Computed values

rhombohedral ZrTi6Sn4 (space group R-3m) (ε_biax = -2% in the (0001) plane) was studied in MS1, where its density of electronic states g(E) within roughly 0.4 eV on either side of the Fermi level equals 0.946 states/eV per atom.
Within r2SCAN+U, trigonal InVF6 (space group P-31c) is found to have a shear modulus G of 30.2 GPa, a modulus of elasticity in tension of 72.4 GPa, a Poisson's ratio σ of 0.20, a crystal density of 4.42 g/cm3, a K of 37.4 GPa and a universal anisotropy index A^U of 1.5.
Within r2SCAN+rVV10 with HSE06 band edges, a substitutional nitrogen impurity at the tellurium site in tetragonal AgMg2AlTe4 (space group I-42m) is found to have a number of unpaired electrons in the 0 charge state of 1 and a number of unpaired electrons in the -1 charge state of 0.00.
monoclinic K4Sr2TiAs4 (space group Cc) was studied in r2SCAN+rVV10, where its K 3p electron count per atom (filled states) equals 6.0, its potassium 3p band centre (filled states only, valence band top at zero) equals -14.24 eV, its Ti 3d electron count per atom (filled states) equals 2.7, its titanium 3d band centre (filled states only, valence band top at zero) equals -1.10 eV, its As 4s electron count per atom (filled states) equals 1.7 and its arsenic 4s band centre (filled states only, valence band top at zero) equals -9.08 eV.
Within r²SCAN, tetragonal Ca2Mg (space group P4/mmm) is found to have a ρλ product along the least favorable axis of 15.2 ×10⁻¹⁶ Ω m².
Ba5Co5O13Cl (space group C2/m) was studied in r2SCAN+U (remark: One structure of this formula that might lie lower, Ba5Co5O13Cl (from the Materials Project, space group P6_3/mmc, with 48 atoms in its primitive cell), went uncalculated, so the energy above the hull may be too low), where its energy above the hull (EAH) equals 4 meV atom⁻¹.
Within HSE06, the (100) surface of YPtSb (space group F-43m) (ending in Pt over YSb, from the bulk band edges) is found to have a valence band maximum below the vacuum level of 4.25 eV.
Within AM05, RuAu3 (space group P-6m2) is found to have a density of electronic states g(E) within roughly 0.2 eV on either side of the Fermi level of 0.886 states/eV per atom, an average band velocity magnitude at E_F of 4.028 10⁵ m/s, a DOS spin polarization near E_F of 19.92 % and a maximum atom-resolved spin moment of 0.715 μB.
Within r²SCAN, W3Se2S4 (space group P-6m2) (remark: signs depend on the cell's orientation) is found to have a nonlinear optical coefficient d22 of 14.8 pm/V.
Within MACE-MPA-0 (machine-learned potential), PuCo2 (space group Fd-3m) is found to have a G_VRH of 32.43 GPa, a Hill-averaged Young's modulus of 90.70 GPa, an elastic stiffness coefficient c11 of 177.2 GPa, an elastic stiffness coefficient c12 of 134.5 GPa, an elastic stiffness coefficient c44 of 42.90 GPa and a Poisson's ratio (Voigt–Reuss–Hill average) of 0.398.
Within PBEsol, a (110) slab of Ti5In4 (~7 Å thick, outermost In replaced by Al) is found to have a mean nearest-neighbour (NN) spacing of 2.853 Å, a thickness between the outermost atoms of 4.766 Å and a d_NN between a substituted site and the rest of the film of 2.891 Å.
triclinic Na3MgRu2O6 (space group P-1) was studied in r²SCAN, where its m_e* (10° from [110]) equals 4.3 m₀, its m_e* (16° from [1−10]) equals 8.3 m₀ and its electron m* at 12° relative to the a–b plane normal equals 16 m₀.
Within r2SCAN+rVV10 with HSE06 band edges, the Lu2Ti2O7 (100) (Fd-3m)/RbBr (100) (Fm-3m) heterointerface is found to have a barrier height for holes going from Lu2Ti2O7 to RbBr of 0.895 eV and a barrier height for electrons going from RbBr to Lu2Ti2O7 of -0.193 eV.
Within r2SCAN+U, triclinic CoCrV4O12 (space group P1) is found to have a bulk modulus B of 72 GPa.
Be2GaSi2N5 (space group Cc) was studied in HSE06, where its calculated min. direct gap equals 6.32 eV.
In experiments on unstrained B (β-rhombohedral, R-3m), the hole mass is 1.8 m_e. Within GLLB-SC, alpha-B (space group R-3m) (+2.4% biaxial strain in the (11-20) plane) is found to have a hole effective mass m_h* harmonically averaged over directions of 0.294 m₀.
KYb(NH2)4 (space group C2/c) was studied in r2SCAN shifted to the HSE06 gap, where its n(589 nm) at 57° from c equals 1.58, its refractive index at 589 nm for light polarized along b equals 1.62 and its principal refractive index at 589 nm (27° from a) equals 1.63.
the amorphous MgTiO3/4H-SiC heterojunction was studied in r2SCAN with hybrid band edges (remark: a learned potential made the glass; this method failed a lab check: barrier for electrons), where its conduction band discontinuity (MgTiO3 relative to 4H-SiC) equals -0.497 eV.
Within r2SCAN+rVV10, monoclinic Ba2SrLaSe4 (space group P2/m) is found to have an interband part of Im ε(ω) at a photon energy of 3 eV of 0.15 and an interband part of Im ε(ω) at a photon energy of 5 eV of 5.5.
trigonal CuRhAsO6 (space group P-31c) was studied in r²SCAN, where its magnetic moment per atom equals 0.33 μB per atom.
Within r²SCAN, Ag3AsO4 (space group R3c) is found to have an O 2p electron count per atom (filled states) of 5.0 and an oxygen 2p band centre (filled states only, valence band top at zero) of -4.00 eV.
Within r²SCAN, orthorhombic dichromium carbide (Cr2C) (space group Pbcn) is found to have a crystal density of 6.08 g/cm3, a ΔE vs. competing phases of 5 meV atom⁻¹, an energy of cohesion of 4.86 eV atom⁻¹ and a total DOS at the Fermi energy of 0.49 per eV per atom.
LaSbO4 (space group I41/a) was studied in r²SCAN, where its La 5d electron count per atom (filled states) equals 1.1, its lanthanum 5d band centre (filled states only, valence band top at zero) equals -2.26 eV, its La 4f electron count per atom (filled states) equals 0.2, its lanthanum 4f band centre (filled states only, valence band top at zero) equals -1.36 eV, its Sb 5s electron count per atom (filled states) equals 0.7 and its antimony 5s band centre (filled states only, valence band top at zero) equals -6.73 eV.
Within r²SCAN, orthorhombic LaMg5In7 (space group Imm2) is found to have an electric field gradient V_zz at La of -1.92 ×10²¹ V/m², an EFG asymmetry parameter η at the La site of 0.17, an absolute value of eQV_zz/h at the lanthanum nucleus of 9.57 MHz and a highest nuclear quadrupole resonance frequency of lanthanum of 2.04 MHz.